DFT results

TiCrSi3C5 (P3m1, #156)
functional: r2SCAN
largest atomic spin magnetic moment: 1.936 Bohr magnetons

MnNbVO6 (P1, #1)
functional: PBEsol
largest atomic spin magnetic moment: 3.920 Bohr magnetons

MgCoF4 (Cmmm), under +1% of biaxial strain in the (001) plane ({001} on the underlying tetragonal axes)
functional: HLE16
largest atomic spin magnetic moment: 2.721 Bohr magnetons

NiZrO3 (R-3, #148), under biaxial strain of +1.5% in the (10-10) plane, other dimensions fixed
functional: r2SCAN
largest atomic spin magnetic moment: 1.695 Bohr magnetons
energy difference ΔE with respect to the unstrained lattice: 5.753 meV atom⁻¹
mean biaxial stress (tension positive): 5.242 GPa

Mn2GeCl6 (C2/m, #12), ++−− spin pattern
functional: rVV10
largest atomic spin magnetic moment: 4.340 Bohr magnetons
energy relative to the ferromagnetically initialized state: -15.29 meV per Mn atom

Na2MnSnCl6 (R3, #146), at the lattice parameters of Na2MnSnBr6
functional: r2SCAN
largest atomic spin magnetic moment: 4.558 Bohr magnetons

LuVBiO (Pmma, #51)
functional: WC
largest atomic spin magnetic moment: 2.538 Bohr magnetons

Na2MnSiSe4 (P-4, #81), under biaxial strain of +1% in the (100) plane, other dimensions fixed
functional: PBEsol
largest atomic spin magnetic moment: 4.045 Bohr magnetons
energy difference ΔE with respect to the unstrained lattice: 0.738 meV atom⁻¹
mean biaxial stress (tension positive): 0.634 GPa

Ca2NiN2 (I4/mmm, #139), +1.2% shear deformation between [001] and [110]
functional: mBEEF
largest atomic spin magnetic moment: 1.103 Bohr magnetons

TiFe2Ge (Fm-3m, #225), at the lattice parameters of HfFe2Ge
functional: r2SCAN+SOC
remark: doubtful: the run may have ended in a false, metastable or unconverged electronic or spin state
largest atomic spin magnetic moment: 2.231 Bohr magnetons
largest magnitude of the atomic orbital moment μ_L: 0.085 Bohr magnetons

Ba2LaRuO6 (R-3, #148)
functional: r2SCAN
remark: not the ground state
largest atomic spin magnetic moment: 1.820 Bohr magnetons
measured: Ba2LaRuO6 (P-1): ordered moment = 1.96 μB (powder, for Ru, neutron diffraction)

ferrotapiolite (FeTa2O6)
functional: PBEsol
largest atomic spin magnetic moment: 3.558 Bohr magnetons
measured: ordered moment = 4.08 μB (for Fe)